Calculated properties

Task: estimate the r²SCAN+rVV10 result for orthorhombic RbPbGaTe3 in Cmcm, no. 63.
Answer: field gradient Vzz (Ga) -6.63 ×10²¹ V/m², field gradient's asymmetry (Ga) 0.45, quadrupole coupling size (Ga) 27.4 MHz and highest NQR line (Ga) 14.2 MHz

Task: estimate the r2SCAN result for hexagonal Na3Ca3GaP4 in P63mc, no. 186.
Answer: highest phonon frequency 359 cm-1, highest longitudinal phonon frequency at gamma 359 cm-1, mean phonon frequency 185 cm-1, Debye temperature of the mean phonon frequency 355 K, widest phonon gap 0 cm-1 and zero point energy 34.4 meV/atom

Task: estimate the r2SCAN result for tetragonal Sc2ZrGa in P4/mmm, no. 123.
Answer: nearest neighbours (Sc–Sc) 3.08 Å and nearest neighbours (Zr–Ga) 3.08 Å

Q: What does r²SCAN+U give for cubic Cs3Eu4Cl12 in Im-3, no. 204?
A: The magnon bandwidth is 0.52 meV.

Task: estimate the r2SCAN result for hexagonal Pd6Ge2P in P-62m, no. 189.
Answer: permittivity at 633 nm (ε1) 1.4 and permittivity at 633 nm (ε2) 30

Task: estimate the r²SCAN+D3(BJ) result for CdI2-type SnSe2 (+0.75% [1-100] uniaxial strain).
Answer: lowest optical phonon at the zone centre (negative if imaginary) 122.4 cm⁻¹, mean lattice thermal conductivity at 300 K 6.847 W/(m K), lattice thermal conductivity across the c axis at 300 K 9.425 W/(m K) and mean lattice thermal conductivity at 300 K with a single isotope of each element 6.972 W/(m K)
In experiments on unstrained SnSe2 (P-3m1), the thermal conductivity is 0.9 W/(m K) (single crystal, along c, 300 K, laser flash) and the thermal conductivity is 6.9 W/(m K) (single crystal, in the basal plane, 300 K, laser flash).

Q: What does r2SCAN give for tetragonal PbCuSeF in P4/nmm, no. 129 (remark: doubtful)?
A: The mean electron mass is 0.65 electron masses.

Q: What does r2SCAN give for tetragonal Tl2Ra3O6 in I4/mmm, no. 139?
A: The states at the Fermi level per eV per atom of its element (Tl 6s) is 0.022, the states at the Fermi level per eV per atom of its element (Tl 6p) is 0.009, the states at the Fermi level per eV per atom of its element (Ra 6d) is 0.003 and the states at the Fermi level per eV per atom of its element (O 2p) is 0.11.

Task: estimate the r²SCAN+rVV10 with HSE06 band edges result for Au vacancy in RbAuBr4 in P21/c.
Answer: zero phonon line (hole capture at charge 0) 1.41 eV and classical barrier to nonradiative capture (hole capture at charge 0) 0.00 eV

Task: estimate the r²SCAN shifted to the HSE06 gap result for SrAlF5 in P21/c.
Answer: onset of direct absorption at 1 per μm 10.11 eV, computed onset above band gap 0.29 eV, onset of direct absorption at 10 per μm 10.74 eV, direct absorption at 589 nm 0.00 per μm and efficiency of an ideal solar cell 0.5 μm thick by direct absorption 0.0 %

Q: What does RPBE give for CuAl2-type Zr2Ni?
A: The volume is 18.9 Å³ per atom.
In experiments on it, the volume is 18.47 Å³/atom (diffraction).

Task: estimate the r2SCAN result for the monoclinic Sr3CuIrO6(110) surface in C2/c, no. 15 (terminated by O over Sr, from the bulk band edges).
Answer: surface electron affinity 3.10 eV

Q: What does MGGAC give for hcp Ni in P63/mmc (+1.5% shear strain between [1-100] and [11-20])?
A: The density of states within about 0.2 eV of the Fermi level is 1.019 states/eV per atom, the mean Fermi velocity is 3.677 10⁵ m/s, the spin polarisation near the Fermi level is -72.68 % and the largest spin moment on one atom is 0.714 μB.
Experimentally, unstrained Ni (Fm-3m) has an ordered moment of 0.62 μB (for Ni, neutron scattering).

Task: estimate the r2SCAN result for cubic Np4Ru7Ge6 in Im-3m, no. 229.
Answer: mean Bader basin volume (Np) 18.3 Å³, mean Bader basin volume (Ru) 17.0 Å³ and mean Bader basin volume (Ge) 16.0 Å³

Task: estimate the MACE-MPA-0 (machine-learned potential) result for tetragonal Y2HfP3 in I4/mmm, no. 139.
Answer: shear modulus (Hill average) 73.11 GPa, Young's modulus (Hill average) 178.6 GPa, elastic constant C11 194.3 GPa, elastic constant C12 90.88 GPa, elastic constant C13 30.30 GPa and elastic constant C33 269.7 GPa

Q: What does PET-OMAD-S (machine-learned potential) give for cubic HfZr3O in Pm-3m, no. 221 (remark: without LO-TO splitting)?
A: The top optical phonon is 450 cm⁻¹.